Compound, Space group, Case, Method, Remark, Result, lab value
Ta9NbO25, I-4, -, r²SCAN, -, elastic constant (C11) 302 GPa; elastic constant (C12) 95.2 GPa; elastic constant (C13) 124 GPa; elastic constant (C33) 368 GPa; elastic constant (C44) 51.9 GPa; elastic constant (C66) 106 GPa, -
LiTaO2, P63/mmc, -, r²SCAN, -, calculated least direct gap with spin-orbit coupling 1.91 eV, -
PaLa₂K₃Se₆, C2/m, -, r²SCAN+rVV10, -, net moment 0.00 μB/atom, -
Pt₆CsTe₂, P4/mmm, -, r²SCAN+rVV10, -, volume 21.9 Å³/atom, -
ordered Ga₁.₅Al₀.₅O₃, R3̄, Mg_{Al}, r²SCAN with HSE06 band edges, -, transition level above valence band (0/-1) 1.13 eV; transition level below conduction band (0/-1) 4.14 eV, -
BiCaF₅, P2₁/c, -, r²SCAN, -, volume 14.3 Å³/atom, -
NASICON-type Na₄Fe₂P₃O₁₂, -, -, r²SCAN+U, -, energy above hull 14 meV/atom; density 3.32 g/cm³, -
BiTi₃ (100) surface, Pm3̄n, "terminated by half a plane of Ti, with Ti₂Bi beneath", r²SCAN, -, moment within spheres of topmost atoms (Ti) 1.29 μB, -
LiAgTe, F-43m, -, HSE, -, energy of formation -0.69 eV/atom, -
MoNb₄C₂N₃, P6̄m2, -, GGA-PBEsol, -, lowest optical phonon at the zone centre (negative if imaginary) 109.7 cm⁻¹; resistivity from phonons at 300 K (in the basal plane) 19.77 μΩ cm; resistivity from phonons at 300 K (along c) 56.06 μΩ cm; electron-phonon coupling constant λ 0.245; electrons' mean free path at 300 K 7.761 nm, -
AgScSi, P6̄2m, -, DFT-LDA, -, density of states within about 0.2 eV of the Fermi level 0.211 states/eV per atom, -
ordered K₀.₅Li₀.₅AgCl₃, P1, -, HSE, -, calculated least direct gap 0.25 eV; calculated band gap with spin-orbit coupling 0.07 eV; calculated least direct gap with spin-orbit coupling 0.25 eV, -
cubic In₂O₃, -, Mo_{In}–Fᵢ center, HSE, Mo_In–F_i(+2) is lower with its parts further apart; shallow levels aren't counted, highest stable charge 2 e, -
In₃Ag₅, Cmmm, -, r²SCAN, -, "electrons per atom (filled shells, Ag 4d) 9.8; band centre from the Fermi level (filled shells, Ag 4d) -5.23 eV; electrons per atom (filled shells, In 5s) 1.3; band centre from the Fermi level (filled shells, In 5s) -5.83 eV; electrons per atom (filled shells, In 5p) 2.4; band centre from the Fermi level (filled shells, In 5p) -3.49 eV", -
MnLiF₅, Pmmn, -, r²SCAN+U, -, field gradient Vzz (Li) 0.08 ×10²¹ V/m²; field gradient's asymmetry (Li) 0.98; quadrupole coupling size (Li) 0.077 MHz; highest NQR line (Li) 0.044 MHz; field gradient Vzz (Mn) 10.9 ×10²¹ V/m²; field gradient's asymmetry (Mn) 0.04, -
CuPt₂Fe, P4/mmm, -, GGA-PBEsol, -, current weighted mean free path at 300 K 14 nm; size of the currents spin polarisation 0.0 %, -
rock-salt SrSe, Fm-3m, Se vacancy, r²SCAN+rVV10 with HSE06 band edges, further charges may be stable, zero phonon line (electron capture at charge +2) 1.83 eV; relaxation energy (electron capture at charge +2) 0.46 eV; mean phonon energy (electron capture at charge +2) 18 meV; lower bound on the Huang Rhys factor (electron capture at charge +2) 26.0; classical barrier to nonradiative capture (electron capture at charge +2) 1.00 eV; emission peak if radiative (electron capture at charge +2) 1.36 eV, -
Ga₂CaSe₄, Fddd, Seᵢ, HSE, -, transition level above valence band (+2/0) 0.80 eV; transition level below conduction band (+2/0) 2.23 eV; transition level above valence band (0/-2) 1.95 eV; transition level below conduction band (0/-2) 1.08 eV, -
amorphous ZrSiO4, -, "interstitial H, mean over sites", HSE, this method missed its lab check; a learned potential made the glass; only 3 of 6 sites gave a value, vertical level above valence band (charge 0 to +1) 3.49 eV; vertical level below conduction band (charge 0 to +1) 2.09 eV, -
Ca2InN, Cmcm, -, r²SCAN+rVV10, -, volume 21.7 Å³/atom, volume = 22.16 Å³/atom (diffraction)
SiBr₂Cl, C2/m, at 1 GPa, MACE-MPA-0+D3(BJ) (machine-learned potential), without LO-TO splitting, top optical phonon 604 cm-1, -
CrVTa₁₀, C2/m, -, HSE, -, volume 17.2 Å³/atom, -
AlZnCe₃S₇, P6₃, -, r²SCAN, -, electron mass (along c) 12 m_e, -
V₂CTe₂, R3̄m, -, r²SCAN+rVV10, -, field gradient Vzz (Te) -26.0 ×10²¹ V/m²; field gradient's asymmetry (Te) 0.00, -